Simulation summary

orthorhombic Cu5AgAu2 (space group Pbam, #55) was studied in r2SCAN, where its g(EF) equals 0.27 per eV per atom. Within r2SCAN+SOC, tetragonal silver tetraiodomercurate is found to have an electrical conductivity per relaxation time σ/τ of the undoped material at 900 K of 0.0011 ×10¹⁸ per Ω m s. tetragonal BeSnP2 (space group I-42d, #122) was studied in HSE06+SOC, where its a-axis Seebeck coefficient αa (undoped, T = 900 K) equals -185 μV K⁻¹ and its Seebeck coefficient Sc of the undoped material at 900 K equals 723 μV K⁻¹. a-Si0.76Al0.24O0.63N0.83 was studied in r2SCAN+rVV10 (remark: a learned potential made the glass; this method failed its lab check; its conductivities tend to be low), where its 100 K thermal conductivity by the Allen-Feldman (AF) method equals 0.477 W/mK, its 150 K thermal conductivity by the Allen-Feldman (AF) method equals 0.754 W/mK, its 200 K thermal conductivity by the Allen-Feldman (AF) method equals 0.966 W/mK, its 250 K thermal conductivity by the Allen-Feldman (AF) method equals 1.12 W/mK, its 400 K thermal conductivity by the Allen-Feldman (AF) method equals 1.40 W/mK and its 500 K thermal conductivity by the Allen-Feldman (AF) method equals 1.50 W/mK. Within r2SCAN and r2SCAN+rVV10, AgGaTeSe (space group I212121) (remark: signs depend on the cell's orientation) is found to have a linear electro-optic coefficient r41 of -5.09 pm/V, a linear electro-optic coefficient r52 of -4.93 pm/V and a linear electro-optic coefficient r63 of -4.41 pm/V. Within r2SCAN with HSE06 band edges, Mg on Na's site in Na3SbO3 (space group I-43m) (in the growth that favours it most) (remark: further charges may be stable) is found to have an energy of formation for net charge +1 with the electron chemical potential at the VBM of -0.89 eV. Within r2SCAN+rVV10, monoclinic SrMgSCl2 (space group P2/m, #10) is found to have a heat of formation of -2.3 eV atom⁻¹. trigonal Cs3Mg2SnCl9 (space group P-3m1, #164) was studied in r2SCAN+rVV10, where its energy above hull (E_hull) equals 19 meV/atom, its atomisation energy per atom equals 3.54 eV atom⁻¹, its density ρ equals 3.49 g/cm^3 and its energy of formation including the spin-orbit interaction equals -2.121 eV atom⁻¹. tetragonal ScZr4Pd5Pt10 (space group P4/m, #83) was studied in revTPSS, where its density ρ equals 15.21 g/cm^3 and its electronic DOS g(EF) equals 0.11 per eV per atom. Within r2SCAN, orthorhombic Y2Si(PO4)2(P2O7) (space group P21212, #18) is found to have a highest linear electro-optical (Pockels) coefficient of 0.60 pm/V, a (n³r)_max of 2.42 pm/V and a largest n³r divided by the dielectric constant along the field of 0.38 pm/V. Within r2SCAN, MnNi3 (space group R-3m) is found to have a Bader partial charge averaged over Mn sites of 0.68 e and a Bader partial charge averaged over Ni sites of -0.23 e. V2GeO6 (space group C2/m) (spins alternating (010) planes) was studied in HSE06, where its largest single-site spin moment (m_max) equals 0.957 μB. Within SevenNet-0 (machine-learned potential), tetragonal ZrTa2C3 (space group I4/mmm, #139) (under uniaxial strain of -1.2% in the [100] direction) is found to have a strain-induced change in total energy of 1.622 meV/atom and a uniaxial stress σ (positive in tension) of -3.662 GPa. Within HSE06+SOC, monoclinic SrTeS2 (space group C2/c, #15) is found to have an electrical conductivity per relaxation time σ/τ of the undoped material at 900 K of 0.0026 ×10¹⁸ per Ω m s. Within r2SCAN+SOC, holes in CaTiTeO6 (space group P312) (remark: The holes are so heavy that they may hop rather than move in bands, which the calculation assumes) is found to have a thermopower at 900 K for a doping level of 1e+18 cm⁻³ of 872 μV K⁻¹, a thermopower at 900 K for a doping level of 1e+19 cm⁻³ of 674 μV K⁻¹, a thermopower at 900 K for a doping level of 1e+20 cm⁻³ of 475 μV K⁻¹ and a thermopower at 900 K for a doping level of 1e+21 cm⁻³ of 277 μV K⁻¹. monoclinic lithium zirconate (space group C2/c, #15) was studied in r2SCAN, where its effective mass of electrons equals 0.80 m_0. Sr2GeSe4 (space group P21) was studied in r2SCAN+SOC, where its spin-orbit-induced spin splitting in the valence band equals 17 meV, its valence-band spin-splitting constant equals 0.24 eV Å and its conduction-band spin splitting equals 0.00 meV. orthorhombic Y2GaAs (space group Cmcm, #63) was studied in r2SCAN, where its density ρ equals 5.46 g/cm^3, its formation energy ΔEcp relative to the most competing phases equals 15 meV/atom, its atomisation energy per atom equals 4.77 eV atom⁻¹ and its electronic DOS g(EF) equals 0.39 per eV per atom. YZrTaN3 (space group P21/m) was studied in r2SCAN, where its g(EF) equals 0.26 per eV per atom. Within r2SCAN, tetragonal SrFeRhSi2 (space group I-4m2, #119) is found to have a maximum spin moment within an atomic sphere of 2.09 μB. orthorhombic zirconium diphosphide (space group Pnma, #62) was studied in HSE06+SOC, where its intrinsic a-axis conductivity per unit relaxation time (σa/τ) at T = 300 K equals 140 ×10¹⁸ per Ω m s, its intrinsic a-axis conductivity per unit relaxation time (σa/τ) at T = 600 K equals 140 ×10¹⁸ per Ω m s, its intrinsic a-axis conductivity per unit relaxation time (σa/τ) at T = 900 K equals 140 ×10¹⁸ per Ω m s, its intrinsic σ/τ along b at 300 K equals 130 ×10¹⁸ per Ω m s, its intrinsic σ/τ along b at 600 K equals 130 ×10¹⁸ per Ω m s and its intrinsic σ/τ along b at 900 K equals 130 ×10¹⁸ per Ω m s. Within r2SCAN, tetragonal Li2Ti2CoRhSi2 (space group P-4m2, #115) is found to have an effective mass of electrons of 2.70 m_0. Within rVV10, alpha-oxygen (space group C2/m, #12) (under biaxial strain of -4.5% in the (100) plane, other dimensions fixed) (remark: doubtful: the cells may differ in a second way, such as a distortion that only some of them made, so their differences needn't come from the stated change) is found to have a harmonic mean of the directional hole effective masses of 3.307 m_0, a strain-induced change in total energy of 6.605 meV/atom and an average in-plane stress (tensile positive) of -0.865 GPa. Within r2SCAN and r2SCAN+rVV10, monoclinic N2TeSe2 (space group C2/m, #12) is found to have an electronic dielectric constant of 10.8, an ε_ionic of 61.1, a refr. index of 3.29, an optical birefringence of 2.051, a normal-incidence reflectance below the band gap of 0.285 and an electronic polarisability of 23.6 Å³ per formula unit. hexagonal SrPt5 (space group P6/mmm, #191) was studied in r2SCAN, where its Bader partial charge averaged over Sr sites equals 1.48 e and its Bader partial charge averaged over Pt sites equals -0.30 e. Within MACE-MPA-0 (machine-learned potential), orthorhombic Pb2ZnS3 (space group Immm, #71) is found to have a lowest zone-center optical phonon frequency (negative if imaginary) of -142.4 1/cm. Within HSE06, cubic cesium aluminate (space group Fd-3m, #227) is found to have a magnetic moment of 0.0 Bohr magnetons per atom. O'3-NaNiO2 (space group C2/m) was studied in vdW-DF2, where its spin moment at the Ni site equals 0.72 μB. Experiment gives it an ordered moment of 1 μB (monoclinic Jahn-Teller distorted layered structure, powder, for Ni, neutron diffraction). hexagonal BaAgP (space group P63/mmc, #194) was studied in HSEsol, where its cell volume per atom equals 25 Å³ per atom. As measured, it has a volume of 25.76 Å³/atom (diffraction). Within r2SCAN, orthorhombic Hf2PdZn3 (space group Fmmm, #69) is found to have a plasma frequency of 4.54 eV, a vF,rms of 4.22 ×10⁵ m/s, an interconnect figure of merit ρλ of 10.8 ×10⁻¹⁶ Ω m², a ħω_p,min of 3.19 eV, a Drude plasma energy (maximum over directions) of 6.14 eV and a resistivity scaling figure of merit ρλ for the best axis of 6.05 ×10⁻¹⁶ Ω m². Within HSE06, a rhombohedral AgCuNiSn(10-10) slab (space group R-3m, #166) (film thickness 3.8 Å) is found to have an electronic density of states near the Fermi level (within about 0.2 eV) of 0.314 states/eV per atom. tetragonal TaV2Au2 (space group I4/mmm, #139) was studied in r2SCAN, where its electronic density of states N(EF) with SO coupling equals 0.59 per eV per atom.